Within LDA, Al₅GaAs₅P (space group Pm, #6) (remark: doubtful: it includes the strain energy of another functional's geometry) is found to have an enthalpy of mixing ΔH_mix from the Pmm2 end members GaAl₅As₆ and GaAl₅P₆ of 0.809 meV atom⁻¹.
the GeSiO₄ (001) surface (space group P2₁/c, #14) (9.3 Å thick film) was studied in MACE-MPA-0+D3(BJ) (machine-learned potential), where its E_surf equals 2.01 J/m^2.
Within rev-vdW-DF2, La₂GeI₂ (space group P3̄m1, #164) is found to have a formation enthalpy of -1.30 eV/atom.
Within r2SCAN+rVV10, PtSi₂As₂ (space group Cc, #9) is found to have a B_0 of 125 GPa.
Within PBE, FeCr₂C (space group Pnma, #62) is found to have a calculated E_g of 0.00 eV.
Within PBEsol, for one domain at 0 K, SrSmO₄B (space group R32, #155) is found to have an absolute c-axis piezoelectric strain coefficient d_33 of 0.0 pC/N.
Bi₂Ge₂PoTe₄ (space group R3m, #160) was studied in r2SCAN+D4, where its exfoliation energy equals 20.2 meV Å⁻².
Within DD-r2SCANH, TiP2S6 (space group Fdd2) is found to have a DD-r²SCANH direct–fundamental gap difference E_g,dir − E_g of 0.03 eV.
Within r2SCAN, LiErO2 (space group I41/amd) is found to have a formation enthalpy of -3.23 eV/atom.
Within PBE+D3(BJ), bcc Ag is found to have a N(E) within ~0.2 eV of E_F of 0.280 states/eV per atom, an average v_F of 13.78 10⁵ m/s and an energy relative to fcc of 35.63 meV atom⁻¹.
Co₂C₃N₆ (space group R3̄c, #167) was studied in r2SCAN, where its optical dielectric constant equals 12.25, its min. optical phonon freq. (Γ point) equals 91 cm-1, its wavenumber of the highest vibrational mode at the Brillouin zone center with TO–LO splitting equals 2104 cm-1, its ω_min of the polar optical modes equals 244 cm-1 and its static birefringence Δn(0) equals 2.71.
ZnO:Li ([Li] = 10^16.3 cm⁻³, growth temperature 1300 °C, anion share 1) was studied in VASP (PBEsol with hybrid band edges), where its Fermi level at 300 K equals 1.44 eV, its log10 of the solid solubility limit in atoms/cm³ equals 21.19 and its supersaturation expressed as a chemical potential difference equals -1.70 eV.
NbMoSi (space group P3m1, #156) was studied in r2SCAN, where its Debye temperature derived from elastic moduli equals 341.5 K.
Within r2SCAN, Rh₂YB₂C (space group I4/mmm, #139) is found to have a ρ of 7.42 g/cm³, a ΔE vs. competing phases of -4 meV atom⁻¹, a cohesive energy (E_coh) of 6.51 eV/atom and a D(E_F) of 0.33 per eV per atom.
phosgenite-type Pb₂CO₃Br₂ was studied in G0W0 from r2SCAN (with r2SCAN's spin-orbit coupling added), where its calculated minimum direct band gap (G0W0+SOC) equals 3.95 eV and its calculated G₀W₀+SOC gap difference E_g(direct) − E_g(fundamental) equals 0.00 eV.
Sn2Ta2O7 (space group I41md) was studied in r2SCAN, where its magnetic moment per atom equals 0.00 μB per atom.
As measured, Tl2Ge2Se5 (C2/c) has a volume of 29.15 Å³/atom (diffraction). Tl₂Ge₂Se₅ (space group C2/c, #15) was studied in r2SCAN+rVV10, where its mean atomic volume equals 28.9 Å^3/atom.
Be₄PtIr₄Os (space group P4/mmm, #123) was studied in r2SCAN, where its ρ equals 17.15 g/cm³, its ΔE vs. competing phases equals 4 meV atom⁻¹, its cohesive energy (E_coh) equals 6.28 eV/atom and its D(E_F) equals 0.33 per eV per atom.
Ag₂PbS₂ (space group P3̄m1, #164) was studied in PET-OMat-S (machine-learned potential), where its wavenumber of the lowest-lying optical phonon at the Brillouin zone centre (negative if imaginary) equals 43.53 cm-1.
NbTa₂ (space group I4/mmm, #139) was studied in r2SCAN, where its width of the transparency window above the lowest plasmon equals 0.00 eV, its width of the hyperbolic energy window equals 0.00 eV, its CIE 1976 a,b chroma equals 7, its CIE 1976 lightness (L*) equals 71, its a* equals 5 and its color coordinate b* equals -4.
LaAgCs₂F₆ (space group Fm3̄m, #225) was studied in r2SCAN, where its magnetic moment per atom equals 0.00 μB per atom.
Within PBEsol, BeNi₄Y (space group P6/mmm, #191) is found to have a ρ of 7.39 g/cm³ and a D(E_F) of 0.68 per eV per atom.
TaFe₂LiO₆ (space group Fdd2, #43) was studied in r2SCAN+U, where its magnetic moment per atom equals 0.00 μB per atom.
Within r2SCAN, Lu2Ru3Zn3 (space group R-3m) is found to have a B_0 of 128 GPa.